- B2 LaMg, uniaxially strained by -1% along [001]: GGA-PBEsol ρ_0λ within the basal plane 14.34 10⁻¹⁶ Ω m², product of resistivity and electron mean free path along the c direction 14.24 10⁻¹⁶ Ω m², energy relative to the unstrained structure 0.188 meV atom⁻¹, applied uniaxial stress (σ > 0 for tension) -0.228 GPa
- AlAuHf (No. 186), nonmagnetic calculation: r²SCAN calculated E_g^dir 0.79 eV
- Cd2GeSe4 (No. 121): r2SCAN+rVV10 net magnetic moment μ 0.00 μ_B/atom
- RbP4O6Br (No. 191): r2SCAN+rVV10 formation enthalpy -1.71 eV per atom
- CsBiF6 (R-3): G0W0 with spin-orbit coupling calculated band-gap energy 7.40 eV
- ZnPt (No. 123), in the unit cell of NiZn: r²SCAN DOS within ~0.2 eV of E_F 0.164 states/eV per atom, mean magnitude of the group velocity on the Fermi surface 13.27 10⁵ m/s, Drude plasma energy ħω_p averaged over directions 8.421 eV, free-carrier plasma energy in the ab plane 7.330 eV, bare c-axis plasma frequency ω_p,c 10.26 eV, orientation-averaged ρλ product 9.862 10⁻¹⁶ Ω m²
- ordered Cs0.5Rb0.5Cl (No. 123): LDA enthalpy of mixing ΔH_mix from the Fm-3m end members RbCl and CsCl 14.55 meV atom⁻¹
- α-PbMgNa2: GGA-PBEsol atomic volume 28.3 Å³ per atom; vs experiment: volume = 28.75 Å³/atom (293 K, diffraction)
- NiCo3Si4 (No. 146), point defect Au_Ni, 1/4 substitution: WC (remark: doubtful: it includes the strain energy of another functional's geometry) ΔE_sub 3.00 eV
- Tl8B2Se6BrCl (Cm): r²SCAN atomic volume 30.3 Å³ per atom
- PbCaZr2O6 (P4/mmm): LDA (remark: doubtful) harmonic mean of the directional hole effective masses 1.792 m_e
- B4PN3 (No. 8): GGA-PBEsol average nearest-neighbor distance around N (CN = 4) 1.636 Å, average nearest-neighbor distance around P (CN = 4) 1.822 Å
- ordered GaSb0.25As0.75 (No. 215): GGA-PBEsol compression modulus 63 GPa
- CuZrHf (No. 107): anisotropic Eliashberg theory in r2SCAN r2SCAN superconducting critical temperature from the anisotropic Eliashberg equations 0.1 K
- InPd3 (No. 221): r²SCAN ρ 11.27 g/cm^3, energy relative to the most stable decomposition products 30 meV atom⁻¹, cohesive energy 4.15 eV per atom, total density of states (TDOS) at E_F 0.75 per eV per atom
- ordered Ba0.5Ca0.5HfO3 (No. 26): r²SCAN net magnetic moment μ 0.00 μ_B/atom
- ZnO (F-43m), +1% biaxial strain in the (111) plane: GGA-PBEsol calculated E_g^dir 0.578 eV; vs experiment: unstrained ZnO (zinc blende, F-43m): band gap = 3.27 eV
- CuLaPO (No. 129): r²SCAN formation enthalpy -1.96 eV per atom
- GaPb2Br6Cl (No. 1): r2SCAN+rVV10 atomic volume 30.2 Å³ per atom
- NaGa2AlF6 (Fm-3m): r²SCAN (remark: without LO-TO splitting) highest Γ-point phonon frequency 581 cm-1
- PtRuZrSi2 (No. 119): r²SCAN frequency of the lowest Γ-point optical mode (negative values denote imaginary frequencies) 105.9 cm-1
- AlCuTi2 (No. 123): GGA-PBEsol DOS within ~0.2 eV of E_F 0.903 states/eV per atom, shear modulus (VRH average) 64.91 GPa, VRH-averaged elastic modulus E 167.1 GPa, elastic constant C11 184.2 GPa, elastic constant C12 92.61 GPa, elastic constant C13 110.9 GPa
- FeO(OH) (Pca21): r²SCAN largest atomic magnetic moment 3.73 μB, μ_0M_s 0.00 T, energy change from FM to the most stable non-FM ordering -308 meV per magnetic atom; vs experiment: FeO(OH) (Pnma): ordered moment = 3.64 μB (for Fe, at 65 K, by neutron diffraction, on a powder); FeO(OH) (goethite, Pnma): saturation magnetisation = 0.0025 T (weak parasitic ferromagnetism, approximate)
- Ta2O2N (P-3m1): r2SCAN+rVV10 ρ 11.88 g/cm^3, energy relative to the most stable decomposition products 311 meV atom⁻¹, cohesive energy 7.47 eV per atom, total density of states (TDOS) at E_F 0.25 per eV per atom